Simulation summary

Ba$_2$Co$_2$As$_2$N (P$\bar{1}$) was studied in r2SCAN, where its shear modulus equals 32.9 GPa, its Young's modulus equals 82.7 GPa, its Poisson ratio equals 0.26, its density equals 6.19 g/cm³, its hydrostatic bulk modulus equals 55.7 GPa and its universal anisotropy index equals 0.60.
Within r2SCAN, zinc blende aluminium arsenide (F$\bar{4}$3m) ((111)-plane biaxial strain: -1%) is found to have a volume of 23 Å³ per atom. When unstrained AlAs (F-43m) is measured, the volume is 22.67 Å³/atom (diffraction).
Within r2SCAN+rVV10, Cs$_2$As$_2$Te$_5$ (P$\bar{1}$) is found to have an electrons per atom (filled shells, Te 5s) of 1.9, a band centre from the valence band top (filled shells, Te 5s) of -10.67 eV, an electrons per atom (filled shells, Te 5p) of 4.3 and a band centre from the valence band top (filled shells, Te 5p) of -2.19 eV.
CuV2O4 (Fd-3m) was studied in r2SCAN, where its density equals 5.29 g/cm³, its energy above competing phases equals 101 meV/atom, its cohesive energy equals 5.68 eV/atom and its states at Fermi level equals 0.58 per eV per atom.
CaLa2ZrO6 (R3) was studied in r2SCAN, where its mean phonon frequency (Ca) equals 254 cm-1, its mean phonon frequency (La) equals 128 cm-1, its mean phonon frequency (Zr) equals 230 cm-1 and its mean phonon frequency (O) equals 368 cm-1.
Within r2SCAN, hauerite (manganese disulphide) is found to have a largest atomic moment of 4.28 μB, a magnetisation of 0.00 T and a lead of parallel spins over the best other order of -115 meV per magnetic atom. In experiments on it, the ordered moment is 5 μB (pyrite, for Mn).
Within r2SCAN, Y$_5$Si$_3$ (I4/mcm) is found to have an electrons per atom (filled shells, Y 4d) of 2.1, a band centre from the Fermi level (filled shells, Y 4d) of -1.96 eV, an electrons per atom (filled shells, Si 3p) of 3.2 and a band centre from the Fermi level (filled shells, Si 3p) of -2.28 eV.
ordered Ga$_{0.8}$Al$_{0.2}$P$_{0.8}$As$_{0.2}$ (I$\bar{4}$m2) was studied in r2SCAN+SOC, where its computed band gap equals 1.7 eV.
Ru$_4$Rh$_3$Co (Pm) ((001)-plane biaxial strain: -0.8%) was studied in r2SCAN, where its net magnetic moment equals 0.3 μB per atom.
Au$_3$HSe$_2$O$_8$ (C2/m) was studied in HSE06, where its computed band gap equals 2.1 eV.
NaLaMgWO6 (C2/m) was studied in r2SCAN, where its mean electronic permittivity equals 4.10.
Within HSE06, negative charge carriers (e⁻) in ErAgS$_2$ (I4$_1$md) is found to have a Seebeck coefficient at 300 K (doping 1e+18 per cm³) of -328 μV/K, a Seebeck coefficient at 300 K (doping 1e+19 per cm³) of -147 μV/K and a Seebeck coefficient at 300 K (doping 1e+20 per cm³) of -39 μV/K.
Within PET-MAD-S 1.6 (machine-learned potential), CdInGaSe2Te2 (C2) is found to have a bulk modulus of 30 GPa.
Within r2SCAN+U, a neutral O vacancy in NiTa2O6 (P42/mnm) (site 8j at 0.3 0.3 0.33, O-rich) is found to have a change of net moment of 0.0 μB.
the orthorhombic sodium tantalum oxide (001) surface (Pnma) was studied in r2SCAN, where its surface energy equals 1.2 J/m².
Within r2SCAN, potassium amidosulfonate (KNH$_2$SO$_3$) (Pbcm) is found to have an elastic constant (C44) of 10.8 GPa, an elastic constant (C55) of 15.4 GPa and an elastic constant (C66) of 7.8 GPa.